Computed values

compound  symmetry  case  experiment  method  remark  result
francium potassium gadolinium fluoride Fr$_{2}$KGdF$_{6}$  P$\bar{1}$  -  -  hybrid DFT (HSE06)  -  calculated minimum direct band gap 7.89 eV; calculated E$_{g}$^SOC 7.71 eV
CsPbI$_{2}$Br  Cmc2$_{1}$  -  CsPbI2Br (P21/m): volume 48.16 Å³/atom (295 K, diffraction)  DFT (r2SCAN)  -  mean atomic volume 44 Å³/atom
C$_{9}$H$_{9}$NO$_{3}$S  P$\bar{1}$  -  -  r²SCAN+rVV10  -  magnitude of e²qQ/h at the S site 8.77 MHz; highest NQR transition frequency for S 4.48 MHz
ScRhAu$_{2}$ intermetallic  I4/mmm  -  -  DFT (r2SCAN)  -  EFG tensor eigenvalue V$_{zz}$ for Sc -0.19 ×10²¹ V/m²; (V$_{xx}$ − V$_{yy}$)/V$_{zz}$ at the Sc site 0.00; magnitude of e²qQ/h at the Sc site 1.03 MHz; highest NQR transition frequency for Sc 0.221 MHz; EFG tensor eigenvalue V$_{zz}$ for Rh -14.2 ×10²¹ V/m²; (V$_{xx}$ − V$_{yy}$)/V$_{zz}$ at the Rh site 0.00
Cs3AuBr  Ama2  -  -  r²SCAN+rVV10  -  Cs 5p electron count per atom (filled states) 6.0; band center ε_5p − E$_{F}$ of occupied Cs states -10.85 eV; Au 5d electron count per atom (filled states) 10; band center ε_5d − E$_{F}$ of occupied Au states -4.34 eV; Br 4p electron count per atom (filled states) 5.8; band center ε_4p − E$_{F}$ of occupied Br states -4.79 eV
Sr2Sn2AsP  P4mm  -  -  r²SCAN+rVV10  -  plasma frequency 4.08 eV; v$_{F}$,rms 8.07 ×10⁵ m/s; product of electrical resistivity ρ and carrier mean free path λ 26.8 ×10⁻¹⁶ Ω m²; minimum plasma frequency 1.89 eV; plasma frequency along the direction where it is highest 4.82 eV; figure of merit ρλ along the optimal transport axis 20.3 ×10⁻¹⁶ Ω m²
La$_{3}$Al$_{5}$O$_{12}$ garnet  -  T = 600 K  -  DFT (r2SCAN)  -  third-order anharmonic force in classically sampled thermal configurations as a percent of the harmonic force 19; % of heat-carrying phonon scattering from 4ph processes 6; percentage of κ$_{lat}$ carried by phonon coherences 28
barium silver bismuth oxide Ba$_{4}$AgBi$_{3}$O$_{12}$  Im$\bar{3}$m  -  -  DFT (r2SCAN)  -  modulus of rigidity (G) 57.3 GPa; elastic modulus 148 GPa; Poisson's coefficient ν 0.29; ρ$_{calc}$ 7.74 g/cm³; bulk modulus under hydrostatic loading 116 GPa; A^U 0.08
BiZnInS4  Imma  electrons  -  r²SCAN with spin–orbit coupling  The undoped crystal's own electrons and holes change the coefficient by 10 μV/K or more up to 10¹⁸ per cm³ at 900 K, and the second set's often at heavier doping and lower temperature too. Those values hang on the gap, and on giving electrons and holes the same relaxation time. r2SCAN usually makes a gap too narrow. HSE06 gives these bands a gap of 1.20 eV  maximum power factor divided by relaxation time at 300 K with a Seebeck coefficient magnitude of at least 100 μV/K 2.1 ×10¹⁰ W/(m K² s); maximum power factor divided by relaxation time at 600 K with a Seebeck coefficient magnitude of at least 100 μV/K 6.6 ×10¹⁰ W/(m K² s); maximum power factor divided by relaxation time at 900 K with a Seebeck coefficient magnitude of at least 100 μV/K 19 ×10¹⁰ W/(m K² s)
C$_{12}$H$_{13}$Cl$_{3}$N$_{4}$O  P$\bar{1}$  -  -  r²SCAN+rVV10  -  energy above the convex hull 383 meV per atom; cohesive energy E$_{c}$ 4.60 eV atom⁻¹; ρ$_{calc}$ 1.60 g/cm³
In2Ga3As5  Imm2  -  -  DFT (r2SCAN)  -  formation enthalpy -0.4 eV atom⁻¹
zirconium gallium germanide ZrGaGe  Cmcm  -  -  DFT (r2SCAN)  -  stiffness coefficient c$_{11}$ 205 GPa; stiffness coefficient c$_{12}$ 61.3 GPa; stiffness coefficient c$_{13}$ 110 GPa; stiffness coefficient c$_{22}$ 157 GPa; stiffness coefficient c$_{23}$ 59.3 GPa; stiffness coefficient c$_{33}$ 214 GPa